HSE06 run on Ca2InNbO6 (space group P21/c) finished: theoretical minimum direct energy gap = 5.28 eV, theoretical Eg^SOC = 5.08 eV
HSE06 run on YNi2In4 (space group I4/mmm) finished: theoretical energy band gap = 0.00 eV
PET-OMat-S (machine-learned potential) run on rock-salt GaN (space group Fm-3m), +3% biaxial strain in the (110) plane finished: total energy per atom referenced to zero strain = 24.99 meV atom⁻¹, mean in-plane stress σ∥ (positive = tensile) = 13.09 GPa
r2SCAN run on Sr2RuInN (space group P4/mmm) finished: stiffness matrix element C11 = 115 GPa, stiffness matrix element C12 = 7.3 GPa, stiffness matrix element C13 = 41.3 GPa, stiffness matrix element C33 = 290 GPa, stiffness matrix element C44 = 42.6 GPa, stiffness matrix element C66 = 8.5 GPa
PBEsol run on RbScGeCl6 (space group P312) finished: mean electronic dielectric constant ε∞ = 3.263, zero-frequency electronic refractive index (directional average) = 1.806, optical birefringence (extraordinary minus ordinary) = -0.262
r²SCAN+U run on CoMnP2O7 (space group P1), temp. 300 K finished: phonon thermal conductivity along the a axis = 2.0 W/(m·K), lattice thermal conductivity κl in the b direction = 1.8 W/(m·K), lattice thermal conductivity κl in the c direction = 1.8 W/(m·K)
r²SCAN with HSE06 band edges run on Ba(NO3)Cl (space group Pnma), F on O's site, site 8d at 0.07 0.55 0.35, in equilibrium with the phases into which the crystal would decompose (remark: further charges may be stable) finished: E_form at the VBM (q = +1) = 1.59 eV, E_form at the VBM (q = 0) = 2.07 eV, E_form at the VBM (q = -1) = 5.13 eV
HSE06 run on BaTi2O5 (barium dititanate) (space group C2) finished: theoretical minimum direct energy gap = 4.23 eV
r2SCAN run on CuGa2AsS2 (space group I-4m2) finished: stiffness matrix element C11 = 148 GPa, stiffness matrix element C12 = 31.1 GPa, stiffness matrix element C13 = 61.2 GPa, stiffness matrix element C33 = 113 GPa, stiffness matrix element C44 = 52.7 GPa, stiffness matrix element C66 = 26.2 GPa
PBEsol run on Ag8Cd (space group I4/mmm) finished: minimum optical phonon frequency ω_min at the Γ point (imaginary modes negative) = 94.00 cm^-1
r²SCAN with spin–orbit coupling run on CsCOF3 (cesium trifluoromethoxide) (space group P21/c), p-type carriers (remark: The holes are so heavy that they may hop rather than move in bands, which the calculation assumes) finished: Seebeck coefficient α for a doping density of 1e+18/cm³ at room temperature = 821 μV K⁻¹, Seebeck coefficient α for a doping density of 1e+19/cm³ at room temperature = 623 μV K⁻¹, Seebeck coefficient α for a doping density of 1e+20/cm³ at room temperature = 424 μV K⁻¹, Seebeck coefficient α for a doping density of 1e+21/cm³ at room temperature = 226 μV K⁻¹
r²SCAN+U run on La3Co2ScO9 (space group P-3m1) finished: bulk modulus B0 = 194 GPa
r2SCAN run on La6CoRuIn2 (space group Fm-3m) finished: G = 19.2 GPa, Young's modulus E = 50.8 GPa, Poisson's ratio = 0.32, volumetric mass density = 6.53 g/cm^3, bulk modulus B = 47.8 GPa, elastic anisotropy (universal index) = 0.04
derived from AMSET without the carriers' screening of phonons (r²SCAN's bands fitted to HSE06's, with spin-orbit coupling), and from the phonons' Boltzmann equation (r²SCAN) run on Ba2In2O5 (barium indate) (space group Ima2) finished: maximum p-type thermoelectric figure of merit at 900 K (κL scaled from 300 K) = 0.173
r2SCAN run on Cu6Fe2SnS8 (space group P-4m2) finished: rms thermal displacement of Cu atoms parallel to c at 298 K = 0.122 Å, u_rms,⊥c(Cu, 298 K) = 0.118 Å, rms thermal displacement of Fe atoms parallel to c at 298 K = 0.074 Å, u_rms,⊥c(Fe, 298 K) = 0.094 Å, rms thermal displacement of Sn atoms parallel to c at 298 K = 0.093 Å, u_rms,⊥c(Sn, 298 K) = 0.090 Å
r²SCAN+rVV10 run on Th3P4-type La3Te4, neutral La vacancy defect (Vac_La) finished: vacancy-induced change in total magnetic moment = 0.00 μ_B
r2SCAN run on Na4EuGe2S6 (space group C2) finished: splitting between the top valence band and the next same-spin band = 0.00 eV, energy separation between the spin-up and spin-down valence-band maxima = 2.32 eV
r2SCAN run on Sm3TaO7 (space group C2221), at 300 K finished: Λ_median of heat-carrying phonons = 41 nm, median vg (heat carriers) = 2.8 km s⁻¹, median phonon scattering time for heat-carrying modes = 15 ps
r2SCAN run on HfTi7Al2N6 (space group P3m1), C-for-N substitution (C_N) (site 2 of 6), 4.17% C substitution finished: theoretical HOMO-LUMO gap = 0.000 eV
PBEsol run on Hf2InN (space group R-3m) finished: E_f = -1.10 eV atom⁻¹
r²SCAN with HSE06 band edges run on ZnSiAsP (space group I212121), Zn vacancy, in the growth that favours it most (remark: further charges may be stable) finished: E_form at the VBM (q = +2) = 2.32 eV, E_form at the VBM (q = +1) = 2.80 eV, E_form at the VBM (q = -2) = 3.35 eV
DD-RSH-CAM run on V2O5 (vanadium pentoxide) (space group C2/m) finished: theoretical energy band gap = 3.32 eV [observed: V2O5 (Pmmn): band gap = 2.06 eV (powder, diffuse reflectance)]
SevenNet-l3i5 (machine-learned potential) run on Ni4SnSiO8 (space group F-43m) (remark: without LO-TO splitting) finished: maximum zone-center phonon frequency (no LO-TO splitting) = 771 cm^-1
HSE06 run on Li2PbRuF8 (space group C2/m) finished: theoretical energy band gap = 2.64 eV